crystal  space group  case  experimental value  functional  remark  result
3R-NbSe2  -  atomically thin sheet, 4 ML  -  PBE+D3(BJ)  -  cleavage energy 0.6 J m-2
Ga12RhU4  Im-3m  -  -  DFT (r2SCAN)  -  cell volume per atom 19 Å3/atom
beta-CrRbCl3  -  -  -  DFT (PBE)  -  largest local moment 3.30 μ_B; net magnetization 0.00 T; energetic preference for ferromagnetism over the lowest-lying alternative ordering -55 meV per magnetic atom
IrLaSi3  I4mm  -  volume = 18.04 Å³/atom (diffraction)  MACE-MPA-0 (machine-learned potential)  -  cell volume per atom 18 Å3/atom
Tl5In3Se8  P-42m  -  -  r2SCAN+rVV10  -  theoretical density 7.41 g/cm³; energy above the convex hull of competing phases 1 meV/atom; E_coh 3.17 eV per atom
spinel In2CdO4  -  (001) biaxial strain, ε = -1.5%  -  PBE+D3(BJ)  -  calculated band gap 1.1 eV
GaScN2  P3m1  (0001) biaxial strain, ε = +3%  -  DFT (PBEsol)  -  bulk modulus K 126 GPa
AlZnLi3S4  P21  -  -  r2SCANh  -  calculated band gap 4.8 eV
AlLaO3  Imma  temperature: 300, grain: 20  AlLaO3 (R-3c): thermal conductivity = 0.32 W/(cm K) (single crystal, substrate at superconducting YBCO bolometer operating temperature)  Boltzmann equation in r2SCAN  -  Tr(κL)/3 at room temperature from DFT (r2SCAN) and the Boltzmann transport equation 10.64 W/mK; κ_lat along the lowest-conductivity axis (T = 300 K, BTE, r²SCAN) 9.60 W/mK; ratio of maximum to minimum directional lattice thermal conductivity at room temperature from the Boltzmann transport equation with the r2SCAN functional 1.17; average phonon linewidth-to-frequency ratio at room temperature from the Boltzmann transport equation with r2SCAN 2.1 %; off-diagonal share of the lattice thermal conductivity at room temperature from r2SCAN Boltzmann transport 7 %; lattice contribution to the thermal conductivity κ_lat (300 K, 20 nm grains, r2SCAN) 7.0 W/mK
WHfN  P3m1  -  -  DFT (r2SCAN)  -  cell volume per atom 14 Å3/atom
InCu4Zr  F-43m  -  -  DFT (r2SCAN)  -  cell volume per atom 15 Å3/atom
MgHgS2  P-4m2  +1% biaxial strain in the (001) plane  -  DFT (PBEsol)  -  harmonic average of the effective mass of holes over crystal directions 0.336 m0; Voigt–Reuss–Hill shear modulus 16.63 GPa; VRH-averaged elastic modulus E 45.44 GPa; elastic stiffness c11 89.52 GPa; elastic stiffness c12 38.17 GPa
BiBr2F  Cmc21  -  -  optB86b-vdW  -  total magnetic moment per atom 0.0 μB per atom
ZrSiC2  R3m  external pressure of 20 GPa  -  PET-MAD-S 1.6+D3(BJ) (machine-learned potential)  -  cell volume per atom 12 Å3/atom
AlAg3O4  P-43n  -  -  DFT (r2SCAN)  -  cell volume per atom 13 Å3/atom
BaNaRbH4  I4mm  start: r²SCAN  -  GW (G0W0@r2SCAN)  -  calculated band gap 5.5 eV
Rb2AgVS4  Fddd  -  -  DFT (PBE)  -  theoretical density 3.19 g/cm³; energy above the convex hull of competing phases -43 meV/atom; E_coh 3.69 eV per atom
PtMgLi2  Fm-3m  -  -  DFT (PBE)  -  total magnetic moment per atom 0.0 μB per atom
K4Br3F  Pm-3m  -  -  DFT (PBEsol)  doubtful: the cell and its end members may not have kept one structure  enthalpy of mixing ΔH_mix from the Fm-3m end members KF and KBr 98.54 meV/atom
hcp Ti  -  +1.6% biaxial (0001) strain at constant perpendicular cell length  -  WC  -  lowest optical phonon frequency at Γ (imaginary shown as negative) 129.6 cm⁻¹
BeCsCl3  Amm2  -  -  a switching path (energies and Berry phases in r2SCAN+rVV10)  -  ideal switching field 153.0 MV/cm
NiY  Cmcm  -  -  DFT (r2SCAN)  -  300 K resistivity of 8-nm-wide square nanowires calculated with the r²SCAN functional 26.5 μΩ·cm
UO3  Cmmm  -  UO3 (P21): band gap = 2.17 eV (experimental value quoted from Idriss)  hybrid DFT (HSE06)  -  calculated direct band gap 3.48 eV
AlCr4GeC2  P-6m2  -  -  DFT (r2SCAN)  -  bulk modulus K 116 GPa